DFT results

Calculations on CdCrO3(SO4) (space group P21) with LDA yield a ΔE_f of -1.71 eV per atom.

Calculations on ZrTaC2 (space group P4/nmm) with r2SCAN yield a volume of 12.0 Å^3/atom.

With r2SCAN+rVV10, we obtain for Nb4C2PCl2 (space group R3m) a degree of current spin polarization (negative when minority-spin dominated) of 0.0 %, a Fermi velocity (RMS average) of 5.82 10⁵ m/s, a minimum plasma energy ħω_p over all directions of 0.72 eV, a product of bulk resistivity and electron mean free path of 18.6 10⁻¹⁶ Ω m², a best-axis ρλ product of 12.6 10⁻¹⁶ Ω m² and a product of bulk resistivity and mean free path along the least favourable axis of 351.0 10⁻¹⁶ Ω m².

With r2SCAN, we obtain for Ca2Mn2Ni15 (space group R-3m) a density of 7.37 g/cm^3, a formation energy with respect to competing phases of 33 meV/atom, a cohesive energy per atom of 4.33 eV per atom and a DOS at E_F of 0.94 per eV per atom.

Calculations on ScGaS2 (space group R-3m) with r2SCAN with independent particles and HSE06's gap, where absorption reaches 1 per μm (remark: by direct transitions alone, 1.53 eV above the indirect gap) yield an E(α = 1 μm⁻¹) of 2.39 eV.

Calculations on Ga4SeS3 (space group Pm) with GW (G0W0 from PBEsol) yield a calculated E_gap of 2.66 eV.

Calculations on Co2GaAl4 (space group Cmcm) with r2SCAN yield a density of 5.20 g/cm^3, a formation energy with respect to competing phases of 23 meV/atom and a cohesive energy per atom of 4.16 eV per atom.

With r2SCAN, we obtain for CsTl4F5 (space group P21/m) a volume of 24.3 Å^3/atom.

With r2SCAN, we obtain for BaPa2O6 (space group Immm) a clamped-ion permittivity ε_∞ computed with the r2SCAN functional of 5.41.

With LDA, we obtain for Zn2STe (space group P3m1) a volume of 23.1 Å^3/atom.

With PBE0, we obtain for Mg3B4O9 (space group C2/c) a calculated smallest direct band-gap energy E_g,dir of 7.77 eV, a density of 2.75 g/cm^3 and a formation energy with respect to competing phases of 55 meV/atom.

Calculations on AlMoO4 (space group P-1) with r2SCAN+U yield a net spin moment of 0.00 μB per atom.

Calculations on KRuWO6 (space group F-43m) with r2SCAN yield a ΔE_f of -1.78 eV per atom.

With r2SCAN, we obtain for TlSe-type thallium indium disulfide a density of 6.09 g/cm^3, a formation energy with respect to competing phases of 18 meV/atom and a cohesive energy per atom of 3.28 eV per atom.

With r2SCAN+rVV10, we obtain for LuAgS2 (space group I41md) a ΔE_f of -1.50 eV per atom.

Calculations on PbZnF6 (space group R-3) with r2SCAN yield a volume of 13.8 Å^3/atom. In the lab, it shows a volume of 13.86 Å³/atom (diffraction).

Calculations on RbInSn2Se6 (space group Cmcm) with HSE06 yield a calculated E_gap of 1.61 eV.

With PBEsol, we obtain for GaBAs2 (space group P-4m2) (-2% biaxial strain in the (001) plane) an ε_⊥ (normal to the (001) plane) of 1.392 %.

With PBEsol, we obtain for NiAs-type VP (space group P63/mmc) (remark: doubtful) an average band velocity magnitude at E_F of 2.521 10⁵ m/s.

With r2SCAN+rVV10, we obtain for MnAlSi (space group P4/nmm) a volume of 13.8 Å^3/atom.

Calculations on TcO(SeO4)·H2O (space group C2) with r2SCAN yield a calculated smallest direct band-gap energy E_g,dir of 1.41 eV.

Calculations on HgBi2Po4 (space group R-3m) with optB86b-vdW yield a ΔE_f of -0.07 eV per atom.

Calculations on Ga4Te2SeS (space group Pm) with PBE+D3(BJ) yield a volume of 26.5 Å^3/atom.

Calculations on CaTl2As2 (space group R-3m) with r2SCAN+rVV10 yield a ΔE_f of -0.49 eV per atom.

Calculations on MnV2O4 (space group Fd-3m) with r2SCAN yield a volume of 10.8 Å^3/atom. Measurements on MnV2O4 (Fd-3m) find a volume of 11.04 Å³/atom (diffraction).

Calculations on TiP-type zirconium monoarsenide (+3.6% biaxial strain in the (0001) plane) with MACE-MPA-0 (machine-learned potential) yield a volume of 21.4 Å^3/atom. When unstrained ZrAs (P63/mmc) is measured, the volume is 20.16 Å³/atom (diffraction).

Calculations on CsNaAc2O4 (space group P63/mmc) with r2SCAN yield an electronic dielectric constant of 3.62, a frequency of the lowest Γ-point optical mode of 18 cm-1, a wavenumber of the highest vibrational mode at the Brillouin zone center with TO–LO splitting of 452 cm-1, a mean polar phonon frequency of 133 cm-1 and a phonon contribution to the static relative permittivity of 16.8.

Calculations on YPd3Si2 (space group Imma) with r2SCAN yield a highest Γ-point phonon frequency without LO–TO splitting of 373 cm-1, a wavenumber of the softest optical phonon of 21 cm-1 and an Y vibrational wavenumber (in phase with its own images) of 118 cm-1.

Calculations on ZrMo3 (space group Pm-3n) with r2SCAN+rVV10 yield a density of 9.14 g/cm^3, a formation energy with respect to competing phases of 352 meV/atom, a cohesive energy per atom of 5.74 eV per atom and a DOS at E_F of 1.00 per eV per atom.

Calculations on Mg2CdGeO4 (space group P4mm) (on the lattice of Mg2CdSnO4) with r2SCAN yield a calculated E_gap of 0.25 eV.

Calculations on YAlN2 (space group P3m1) with PBEsol yield a volume of 14.1 Å^3/atom.

Calculations on Ga2AlPAs2 (space group Cm) with r2SCAN yield a volume of 21.9 Å^3/atom.